DFT results

compound, symmetry, system, functional, result, experiment
Na2Ti2As2H, I4/mmm, -, r²SCAN+rVV10, net magnetization 0.0 μ_B/atom, -
Y4HfZr3O14, R-3m, -, SevenNet-l3i5 (machine-learned potential), mean atomic volume 13 Å^3/atom, -
ordered Sr0.5Ca0.5S, P4/mmm, -, DFT (PBEsol), mean atomic volume 25 Å^3/atom, -
Ti3IrN, I4/mcm, -, DFT (PBE), "minimum plasma energy ħω_p over all directions 3.16 eV; highest Drude plasma frequency along any direction 3.87 eV; √⟨v_F²⟩ 3.79 10⁵ m/s; ρ_0λ 16.6 10⁻¹⁶ Ω m²; (ρλ)_min (best transport axis) 14.1 10⁻¹⁶ Ω m²; resistivity × electron MFP, worst axis 18.2 10⁻¹⁶ Ω m²", -
CaMg2Sb2, P-3m1, -, DFT (PBEsol), C13 23.21 GPa; C33 69.21 GPa; C44 29.68 GPa; VRH Poisson's ratio 0.235; v_L (polycrystal) 4.475 km/s; transverse sound velocity v_t of the polycrystalline aggregate 2.633 km/s, "longitudinal speed of sound = 4.33 km/s (polycrystal), transverse speed of sound = 2.716 km/s (polycrystal)"
δ′-LiAl3, -, -, PET-OMat-S (machine-learned potential), mean atomic volume 16 Å^3/atom, -
hexagonal HfB2, -, at 5 GPa, PET-MAD-S 1.6 (machine-learned potential), lowest optical phonon frequency at Γ (imaginary shown as negative) 446.3 cm⁻¹, -
K2Si3O7, R-3m, -, r2SCAN meta-GGA, high-frequency dielectric constant ε_∞ 2.70; lowest optical phonon frequency -48 cm⁻¹; highest optical phonon frequency for q → 0 including the nonanalytic term 1150 cm⁻¹, -
AgIn, P-6m2, -, r2SCAN meta-GGA, "lowest optical phonon frequency at Γ (imaginary shown as negative) 71.50 cm⁻¹; 300 K lattice-scattering resistivity in the basal plane 13.24 μΩ cm; ρ_c (phonon-limited, 300 K) 13.42 μΩ cm; electron-phonon coupling strength λ 0.618; average distance an electron travels between collisions at room temperature 9.175 nm", -
"GaAs, doped with 10^20.7 cm⁻³ Zn, grown at 1000 °C with anion share 0.48", -, -, r²SCAN, log10 of the hole concentration in cm⁻³ 20.70; log₁₀ solid solubility (cm⁻³) 20.75, -
ScTiSiP, Pmmn, -, r2SCAN meta-GGA, bulk modulus 120 GPa, -
TiAl, P2/m, -, r2SCAN meta-GGA, mean atomic volume 16 Å^3/atom, -
ZnSe, -, -1.6% axial strain in the [001] direction, HSE06@PBE, theoretical smallest direct gap 2.353 eV, unstrained ZnSe (F-43m): band gap = 2.69 eV (direct)
fluorite-type PtGa2, Fm-3m, -, r2SCAN meta-GGA, D(E) averaged from about 0.2 eV below to about 0.2 eV above E_F 0.351 states/eV per atom; average Fermi velocity 11.45 10⁵ m/s, -
rhombohedral K2Sn2O3, -, -, r2SCAN meta-GGA, crystallographic density D_x 4.05 g/cm³; energy above the convex hull of competing phases 5 meV per atom; atomisation energy per atom 3.98 eV atom⁻¹, density = 3.98 g/cm³ (rhombohedral)
FeAuSeI, I212121, -, DFT (PBE), crystallographic density D_x 6.63 g/cm³; energy above the convex hull of competing phases 206 meV per atom; atomisation energy per atom 2.97 eV atom⁻¹; total density of states (TDOS) at E_F 1.42 per eV per atom, -
CsMgPo3, Cmcm, -, r²SCAN+rVV10, "smallest principal plasma frequency ħω_p 0.32 eV; solar absorptance of a flat surface 38 %; Q_LSP (−ε′/ε″) at 555 nm 1.05; reflectivity R(λ = 555 nm) 65 %; T_vis (daylight, 10 nm thick film) 75 %; variation of reflectance R with polarisation at 555 nm 61 points", -
Ca3Co5O10, C2/m, -, r²SCAN+U, mean atomic volume 11 Å^3/atom, -
Zr3Nb6Ge2C7, R-3m, -, r2SCAN meta-GGA, mean atomic volume 13 Å^3/atom, -
Ho3Au4Sb4, P-43m, -, r2SCAN meta-GGA, ΔH_f -0.8 eV atom⁻¹, -
cubic Na3SbSe4, -, +0.5% equibiaxial strain in (001), r2SCAN meta-GGA, theoretical smallest direct gap 1.417 eV, -
Ca2NiFeO6, R-3, -, "PBEsol, harmonic", "softest optical mode frequency at q = 0 in GGA-PBEsol (negative if unstable) 49 cm⁻¹; highest Γ-point phonon frequency without LO-TO splitting (PBEsol) 660 cm⁻¹; lowest phonon frequency at cell-doubling q-points (PBEsol, negative if imaginary) 68 cm⁻¹; most negative imaginary-mode wavenumber calculated with the PBEsol functional (0 if none) 0 cm⁻¹; upper edge of the PBEsol phonon spectrum 660 cm⁻¹; average phonon frequency (PBEsol) 313 cm⁻¹", -
Pb2InI5, I4/mcm, -, r²SCAN+rVV10, highest hole effective mass in any crystal direction 1.04 m0; energy separation to the next band at the valence band maximum 0.70 eV; smallest splitting between the lowest and next conduction bands near the conduction band minimum 0.44 eV; minimum energy spacing between the highest and second-highest valence bands near the band edge 0.15 eV; electron DOS effective mass m*_DOS (limited) 0.38 m0, -
KLa2I5, I4/mcm, -, r²SCAN+rVV10, mean atomic volume 37 Å^3/atom, -
B1 RbCl, -, -, HSE06 hybrid DFT, theoretical smallest valence-to-conduction band separation at the same k-point 6.35 eV, band gap = 8.5 eV (NaCl structure)
Sr(PF6)Cl, P4/nmm, "gap: G0W0, wavelength: 157, thickness: 500", "r²SCAN with independent particles and G0W0's gap, where absorption reaches 1 per μm", threshold energy hν for an absorption coefficient of 1 per micron 10.13 eV, -
rock salt LuTe, -, -, r2SCAN meta-GGA, crystallographic density D_x 9.21 g/cm³; atomisation energy per atom 4.53 eV atom⁻¹; total density of states (TDOS) at E_F 0.54 per eV per atom, -
LiGaAs2O7, C2, -, HSE06 hybrid DFT, theoretical band gap E_g 5.0 eV, -
NdMnGe, P4/nmm, -, r2SCAN meta-GGA, mean atomic volume 22 Å^3/atom, -
Na3BO3, Cmc21, -, HSE06 hybrid DFT, theoretical band gap E_g 4.9 eV, -
A15 Ti3Ir, Pm-3n, -, DFT (PBEsol), lowest optical phonon frequency at Γ (imaginary shown as negative) 114.0 cm⁻¹, -
BiIrS3, Pnma, -, r²SCAN+rVV10, theoretical band gap E_g 0.6 eV, -